Calculated properties

1. MgCoGaO4 in Imma: MACE-MPA-0 (machine-learned potential) shear modulus (Hill average) 72.79 GPa, Young's modulus (Hill average) 182.8 GPa, Poisson's ratio (Hill average) 0.256, longitudinal speed of sound in a polycrystal 6.611 km/s, transverse speed of sound in a polycrystal 3.787 km/s, elastic Debye temperature 578.7 K
2. TaNiGe in Pnma, no. 62, (1 0 0) slab, Ta termination above Ni: r²SCAN surface energy 2.44 J/m2
3. YCuZn in C2/m: r²SCAN nearest neighbours (Cu–Cu) 2.50 Å, nearest neighbours (Cu–Zn) 2.52 Å, nearest neighbours (Y–Cu) 2.87 Å
4. MgInF₅ in C2/c, no. 15: r2SCAN shifted to the HSE06 gap refractive index at long wavelengths 1.43, electronic permittivity 2.05, refractive index at 589 nm 1.44, birefringence at long wavelengths 0.006, birefringence at 589 nm 0.007, Abbe number 89
5. Mg₂Al₂Se₅ in P3̄m1, no. 164, aluminum vacancy: r2SCAN+rVV10 with HSE06 band edges transition level above valence band (+1/-1) 0.64 eV, transition level below conduction band (+1/-1) 1.50 eV, transition level above valence band (-1/-2) 0.91 eV, transition level below conduction band (-1/-2) 1.22 eV, transition level above valence band (-2/-3) 1.07 eV, transition level below conduction band (-2/-3) 1.06 eV
6. CaFe₂As₂ in I4/mmm, no. 139: r²SCAN rms displacement along one axis at 298 K (Ca) 0.125 Å, rms displacement along one axis at 298 K (Fe) 0.104 Å, rms displacement along one axis at 298 K (As) 0.104 Å
7. amorphous Fe54Co20P17B9: r²SCAN (remark: a learned potential made the glass; this method failed its lab check) vibrational thermal conductivity at 300 K 0.83 W/(m K)
8. ZnAs in Pbca, no. 61, pressure: 8 GPa: PBEsol+D3(BJ) calculated band gap 0.42 eV [measured: ZnAs (Pbca) at ambient pressure: band gap = 0.9 eV (diffuse reflectance)]